First-principles data

| Crystal | Symmetry | lab value | Functional | Remark | K/G | P-wave velocity VP [km/s] | Shear wave velocity [km/s] | Debye sound velocity vD [km/s] | Debye temperature (ΘD) [K] | κph,min [W/m·K] |
|---|---|---|---|---|---|---|---|---|---|---|
| BaCu4TiO(PO4)4 | P4212 | - | r2SCAN | - | 2.02 | 5.61 | 3.06 | 3.42 | 442 | 1.2 |
| Ni4RhZn5 | P4/mmm | - | r2SCAN | metallic, and in good metals electrons carry most of the heat | 3.47 | 5.12 | 2.33 | 2.63 | 343 | 1.0 |
| AgBiSBr2 | Cmcm | - | r2SCAN+rVV10 | - | 2.56 | 3.20 | 1.62 | 1.82 | 183 | 0.41 |
| Y3Fe2Ni7 | R-3m | - | r2SCAN | metallic, and in good metals electrons carry most of the heat | 2.14 | 5.34 | 2.87 | 3.20 | 391 | 1.0 |
| AuZnAl | Fddd | - | r2SCAN | metallic, and in good metals electrons carry most of the heat | 5.95 | 3.81 | 1.41 | 1.60 | 182 | 0.54 |
| Hf2V3Al | R-3m | - | r2SCAN | metallic, and in good metals electrons carry most of the heat | 2.08 | 4.60 | 2.49 | 2.78 | 321 | 0.81 |
| La8Rh2C | C2/m | - | r2SCAN | metallic, and in good metals electrons carry most of the heat | 1.75 | 2.33 | 1.33 | 1.48 | 140 | 0.28 |
| CaAg2SnS4 | I222 | - | r2SCAN | - | 3.86 | 3.13 | 1.37 | 1.55 | 160 | 0.40 |
| TiMoIr6 | P-6m2 | - | r2SCAN | metallic, and in good metals electrons carry most of the heat | 1.70 | 5.70 | 3.27 | 3.64 | 446 | 1.2 |
| Sr4Cu3Si | Pmm2 | - | r2SCAN | metallic, and in good metals electrons carry most of the heat | 1.81 | 3.65 | 2.06 | 2.29 | 224 | 0.47 |
| spinel Y2MgS4 | - | - | r2SCAN | - | 2.50 | 5.67 | 2.90 | 3.25 | 332 | 0.75 |
| ordered CaSe0.2S0.8 | C2/m | - | r2SCAN | - | 1.42 | 6.33 | 3.81 | 4.22 | 437 | 0.94 |
| ZrNiAl3 | Pnma | - | r2SCAN | metallic, and in good metals electrons carry most of the heat | 1.62 | 6.90 | 4.01 | 4.45 | 528 | 1.3 |
| MgAgZnGa2 | Cmcm | - | r2SCAN | metallic, and in good metals electrons carry most of the heat | 3.05 | 3.97 | 1.90 | 2.13 | 245 | 0.64 |
| YHf2Sn | Cmcm | - | r2SCAN | metallic, and in good metals electrons carry most of the heat | 1.62 | 4.09 | 2.38 | 2.64 | 268 | 0.57 |
| BaAg2SnF8 | P2/m | - | r2SCAN | - | 3.10 | 3.35 | 1.59 | 1.79 | 211 | 0.57 |
| tellurium dioxide | C2 | TeO2 (P41212): transverse speed of sound 0.617 km/s (slow shear wave); TeO2 (P43212): mean speed of sound 1.907 km/s (single crystal, 303 K); TeO2 (amorphous): Debye temperature 249 K (298 K, from elastic constants, sound velocity); TeO2 (tetragonal, P41212): longitudinal speed of sound 3.512 km/s (298 K, Hill average from single-crystal constants, ultrasonic pulse) | r2SCAN | - | 1.92 | 2.98 | 1.65 | 1.84 | 218 | 0.55 |
| ScPd9Ga2 | P4/mmm | - | r2SCAN | metallic, and in good metals electrons carry most of the heat | 3.41 | 4.74 | 2.18 | 2.45 | 296 | 0.83 |
| TiPtCuZn | F-43m | - | r2SCAN | metallic, and in good metals electrons carry most of the heat | 4.55 | 4.55 | 1.87 | 2.12 | 261 | 0.79 |
| Ca2NiCuGa | Imm2 | - | r2SCAN | metallic, and in good metals electrons carry most of the heat | 2.02 | 4.60 | 2.51 | 2.80 | 308 | 0.73 |
| TaFe4 | I4/m | - | r2SCAN | metallic, and in good metals electrons carry most of the heat | 2.74 | 5.06 | 2.51 | 2.81 | 358 | 1.0 |
| niobium | P63/mmc | Nb (Im-3m): longitudinal speed of sound 5.06 km/s, Debye temperature 277 K (from elastic constants, T to 0 K); Nb (cubic, Im-3m): transverse speed of sound 2.149 km/s (0 K) | r2SCAN | metallic, and in good metals electrons carry most of the heat | 3.85 | 5.35 | 2.35 | 2.65 | 298 | 0.79 |
| LaPtGa2Al4 | P4/mmm | - | r2SCAN | metallic, and in good metals electrons carry most of the heat | 1.60 | 5.39 | 3.15 | 3.49 | 391 | 0.92 |
| Li2ZnCl4 | Fd-3m | - | r2SCAN | - | 2.05 | 4.72 | 2.56 | 2.86 | 316 | 0.75 |
| CaMg15 | P-6m2 | - | r2SCAN | metallic, and in good metals electrons carry most of the heat | 1.98 | 5.91 | 3.25 | 3.62 | 376 | 0.84 |
| Ba3ZnSi2 | P21/c | - | r2SCAN | - | 2.75 | 3.14 | 1.55 | 1.75 | 155 | 0.31 |
| ScPdCuGa | F-43m | - | r2SCAN | metallic, and in good metals electrons carry most of the heat | 4.69 | 4.62 | 1.88 | 2.13 | 256 | 0.76 |
| SmCuAl | P-62m | - | r2SCAN | metallic, and in good metals electrons carry most of the heat | 2.14 | 4.43 | 2.38 | 2.66 | 292 | 0.70 |
| InSn2Se3 | Immm | - | r2SCAN+rVV10 | metallic, and in good metals electrons carry most of the heat | 2.32 | 3.79 | 1.98 | 2.21 | 222 | 0.49 |
| WPt4Cu3 | I4/mmm | - | r2SCAN | metallic, and in good metals electrons carry most of the heat | 2.62 | 4.49 | 2.26 | 2.53 | 313 | 0.86 |
| Ta2CN | P4/mmm | - | r2SCAN | metallic, and in good metals electrons carry most of the heat | 1.83 | 6.36 | 3.57 | 3.98 | 535 | 1.5 |
| HfZrFeCu | F-43m | - | r2SCAN | metallic, and in good metals electrons carry most of the heat | 2.81 | 4.48 | 2.20 | 2.47 | 289 | 0.76 |